crystal  space group  method  result  experiment
Hf5FeRu4  P4/mmm  r²SCAN  E$_{hull}$ 13 meV/atom; E$_{coh}$ per atom 6.88 eV per atom; Fermi-level density of states 0.23 per eV per atom; bare electronic specific heat coefficient γ 5.4 mJ/(mol K²); mass per unit volume 13.54 g/cm3; ΔH$_f$ (incl. SOC) -0.727 eV per atom  -
Cu2 Se2 Si1 Te2 Zn1  Fmm2  r²SCAN  phonon contribution to the entropy (T = 50 K) 42.4 J/(mol K); phonon contribution to the entropy (T = 100 K) 114.4 J/(mol K); phonon contribution to the entropy (T = 200 K) 223.2 J/(mol K); phonon contribution to the entropy (T = 298 K) 296.0 J/(mol K); phonon contribution to the entropy (T = 600 K) 431.2 J/(mol K); phonon contribution to the entropy (T = 1000 K) 532.0 J/(mol K)  -
Nb3Se4  P63/m  r²SCAN  E$_{hull}$ 0.0 meV/atom; E$_{coh}$ per atom 5.23 eV per atom; Fermi-level density of states 0.46 per eV per atom; bare electronic specific heat coefficient γ 7.56 mJ/(mol K²); mass per unit volume 6.41 g/cm3  Sommerfeld coefficient 21.42 mJ/(mol K²)
SrSiO3  Pm-3m  r2SCAN, quasi-harmonic to first order, at constant pressure, with the electrons' part, if any  constant-pressure heat capacity C$_p$ at room temperature computed with the r2SCAN functional 93.5 J/(mol K)  SrSiO3 (C2/c): heat capacity 88.5 J/(mol K) (298.15 K, evaluated compilation)
Mo3 Ti1  P4/mmm  r²SCAN  lowest zone-center optical phonon frequency (negative if imaginary) 147.8 1/cm; average linear CTE at room temperature 5.862 ppm/°C; mode-averaged Grüneisen parameter at room temperature 1.582; heat capacity C$_p$ at room temperature 94.56 J/(mol K); S at 298.15 K 111.48 J/(mol K)  -
Ga5 Ti5 Zn2  C2/m  r²SCAN  E$_{hull}$ 67 meV/atom; E$_{coh}$ per atom 3.79 eV per atom; Fermi-level density of states 0.46 per eV per atom; bare electronic specific heat coefficient γ 13.0 mJ/(mol K²); mass per unit volume 6.40 g/cm3  -
pyrite-type rhodium disulfide (RhS2)  -  r²SCAN  C$_v$(50 K) 11.7 J/(mol K); C$_v$(100 K) 35.4 J/(mol K); C$_v$(200 K) 59.7 J/(mol K); C$_v$(298 K) 67.2 J/(mol K); C$_v$(600 K) 72.9 J/(mol K); C$_v$(1000 K) 74.1 J/(mol K)  -
Hf12 Ir49 Re3  Fm$\bar{3}$m  r2SCAN, harmonic, at constant volume  harmonic phonon specific heat C$_{ph}$ at 298 K using the r2SCAN functional 1530 J/(mol K)  -